{"formula": "Ti4MoIr5", "sg": "P4/mmm", "xc": "r²SCAN", "worst-axis ρ_0λ [×10⁻¹⁶ Ω m²]": 11.4}
{"formula": "C9H18Cl2N6OS", "sg": "P-1", "xc": "r2SCAN+rVV10 shifted to the HSE06 gap", "589 nm refractive index for polarization 18° off the c-axis": 1.56, "refractive index at 589 nm in a direction 29° from the a axis": 1.81, "index of refraction at 41° to the b-axis for a wavelength of 589 nm": 2.21}
{"formula": "Ba2PtCuSb2", "sg": "P-6m2", "xc": "r²SCAN", "DOS near E_F (about ±0.2 eV) [states/eV per atom]": 0.410, "G_H [GPa]": 28.48, "Young's modulus E in the Hill approximation [GPa]": 73.11, "second-order elastic constant C11 [GPa]": 112.5, "second-order elastic constant C12 [GPa]": 58.21, "second-order elastic constant C13 [GPa]": 26.85}
{"formula": "wolframite-type ScNbO4", "sg": "P2/c", "case": "Nb 3d core level, reference: niobium, in space group 229", "xc": "r²SCAN", "electron binding energy with the valence band edge E_v taken as zero [eV]": 204.58, "core-level binding energy shift [eV]": 2.28, "initial-state shift [eV]": 0.45, "BE shift due to core-hole screening [eV]": 1.83}
{"formula": "tetragonal Al2SbAs", "sg": "I-42d, tetragonal", "case": "point defect C_As", "xc": "HSE", "transition level ε(-1/0) measured from the VBM [eV]": 0.04, "transition level ε(-1/0) measured down from the CBM [eV]": 1.79}
{"formula": "spinel Cr2ZnSe4", "expt.": "Curie-Weiss temperature 90 K (from the magnetic susceptibility)", "xc": "r²SCAN", "magnetic ordering (Curie) temperature [K]": 86, "molecular-field ordering temperature [K]": 193, "Curie–Weiss temperature [K]": 193, "total magnon bandwidth W_mag [meV]": 56}
{"formula": "triclinic CsSbH2Cl8", "sg": "P-1, triclinic", "case": "point defect Sb_i, at the chemical potentials of the host's decomposition phases", "xc": "r2SCAN+rVV10 with HSE06 band edges", "remark": "further charges may be stable", "defect formation energy ΔH_D,q (q = +3, E_F = E_V) [eV]": -2.32, "defect formation energy ΔH_D,q (q = +2, E_F = E_V) [eV]": -1.73, "defect formation energy ΔH_D,q (q = +1, E_F = E_V) [eV]": -0.46, "defect formation energy ΔH_D,q (q = 0, E_F = E_V) [eV]": 1.50, "defect formation energy ΔH_D,q (q = -1, E_F = E_V) [eV]": 4.10}
{"formula": "hexagonal BiHgKF6", "sg": "P-6, hexagonal", "xc": "vdW-DF3-opt1", "remark": "doubtful", "electron effective mass m* [m0]": 2.47}